We ran PBEsol on barium hydride nitride (R-3m) (-1% biaxial strain in the (0001) plane) and found that its lattice constant a is 3.928 Å, its lattice constant c is 20.59 Å, its density is 5.246 g/cm³, its mean distance to the nearest neighbour is 2.786 Å, its shortest distance from N to its first shell of neighbours is 2.724 Å and its longest distance from N to its first shell of neighbours is 2.724 Å. Experiment gives unstrained Ba2NH (R-3m) a = 4.026, c = 20.493 Å (293 K, diffraction). We ran r²SCAN+rVV10 on wurtzite boron monophosphide (P6$_3$mc) (at 3 GPa) and found that its volume is 11 Å³ per atom. In experiments on BP (F-43m) at ambient pressure, the volume is 11.77 Å³/atom (diffraction). We ran r2SCAN on La2Rh2In (P4/mbm) and found that its bulk modulus is 86 GPa. When AlGa$_2$NP$_2$ (Imm2) (at 20 GPa) is calculated with PBE+D3(BJ), the lowest optical phonon at the zone centre (negative if imaginary) is 51.22 cm⁻¹.